Calculated properties

## monoclinic NiSe$_{2}$ [C2/m, no. 12]
PBEsol+DMFT results
Sommerfeld coefficient γ: 4.569 mJ/(mol K²)
observed: NiSe2 (Pa-3): Sommerfeld coefficient 8.49 mJ/(mol K²) (by heat capacity)

## Sr3PCl3 [Pm-3m]
PET-OMAD-S (machine-learned potential) results
lowest ω$_{opt}$(Γ) (< 0 if imaginary): 50.18 cm⁻¹
mean linear expansion coefficient α at 300 K: 15.47 ppm/°C
Grüneisen γ(300 K): 1.271
isobaric heat capacity at 300 K: 170.73 J/(mol K)
S(298.15 K): 279.44 J/(mol K)

## tetragonal WIrNi$_{2}$Ge$_{2}$ [P4mm, no. 99]
PBEsol+DMFT results
Sommerfeld coefficient γ: 11.424 mJ/(mol K²)

## tetragonal SrCuAuGe$_{2}$ [I-4m2, no. 119]
DFT-r2SCAN results
E$_{hull}$: 17 meV/atom
E$_{coh}$ per atom: 3.82 eV atom⁻¹
DOS(E$_{F}$): 0.29 per eV per atom
band-structure Sommerfeld coefficient γ$_{band}$: 3.45 mJ/(mol K²)
density: 8.20 g/cm³
formation enthalpy with spin-orbit coupling: -0.459 eV atom⁻¹

## tetragonal MgIn$_{2}$Te$_{4}$ [I-4, no. 82]
r2SCAN+rVV10 results
entropy of lattice vibrations at 50 K: 63.0 J/(mol K)
entropy of lattice vibrations at 100 K: 137.9 J/(mol K)
entropy of lattice vibrations at 200 K: 240.8 J/(mol K)
entropy of lattice vibrations at 298 K: 306.6 J/(mol K)
entropy of lattice vibrations at 600 K: 426.3 J/(mol K)
entropy of lattice vibrations at 1000 K: 515.2 J/(mol K)

## monoclinic Ni$_{3}$Rh$_{2}$Te$_{8}$ [C2/m, no. 12]
DFT-r2SCAN results
E$_{hull}$: 77 meV/atom
E$_{coh}$ per atom: 3.57 eV atom⁻¹
DOS(E$_{F}$): 0.53 per eV per atom
band-structure Sommerfeld coefficient γ$_{band}$: 16.4 mJ/(mol K²)
density: 8.01 g/cm³
formation enthalpy with spin-orbit coupling: -0.252 eV atom⁻¹

## Cs3ErTe3 [C2/m]
r2SCAN, harmonic, at constant volume results
lattice specific heat at 298 K in the harmonic approximation (r2SCAN): 172.2 J/(mol K)

## orthorhombic NiSbAs [Pmn2$_{1}$, no. 31]
r2SCAN+rVV10, harmonic results
max. phonon freq. (r2SCAN): 269 cm⁻¹
harmonic vibrational entropy at 298 K from r2SCAN: 96.9 J/(mol K)
r2SCAN most negative phonon frequency (0 if no imaginary modes): 0 cm⁻¹
one-dimensional root-mean-square displacement of antimony at 0 K from r2SCAN: 0.0349 Å
average vibrational frequency of Sb (r2SCAN): 134 cm⁻¹
antimony mean force constant ⟨F⟩ calculated with r2SCAN: 148 N/m

## cubic Sc$_{6}$HfS$_{8}$ [Fm-3m, no. 225]
DFT-r2SCAN results
E$_{hull}$: 35 meV/atom
E$_{coh}$ per atom: 5.71 eV atom⁻¹
DOS(E$_{F}$): 0.48 per eV per atom
band-structure Sommerfeld coefficient γ$_{band}$: 16.9 mJ/(mol K²)
density: 4.20 g/cm³
formation enthalpy with spin-orbit coupling: -2.095 eV atom⁻¹

## orthorhombic TaNbBeB [Amm2, no. 38]
DFT-r2SCAN results
E$_{hull}$: 0.0 meV/atom
E$_{coh}$ per atom: 6.70 eV atom⁻¹
DOS(E$_{F}$): 0.36 per eV per atom
band-structure Sommerfeld coefficient γ$_{band}$: 3.44 mJ/(mol K²)
density: 10.06 g/cm³
formation enthalpy with spin-orbit coupling: -0.606 eV atom⁻¹

## orthorhombic K$_{2}$BaHgBi$_{2}$ [Pmc2$_{1}$, no. 26]
r2SCAN+rVV10 results
E$_{hull}$: 0.0 meV/atom
E$_{coh}$ per atom: 2.33 eV atom⁻¹
DOS(E$_{F}$): 0.014 per eV per atom
band-structure Sommerfeld coefficient γ$_{band}$: 0.18 mJ/(mol K²)
density: 6.26 g/cm³
formation enthalpy with spin-orbit coupling: -0.688 eV atom⁻¹

## hexagonal KAuTe [P6$_{3}$/mmc, no. 194]
DFT-PBEsol results
S(298.15 K): 149.19 J/(mol K)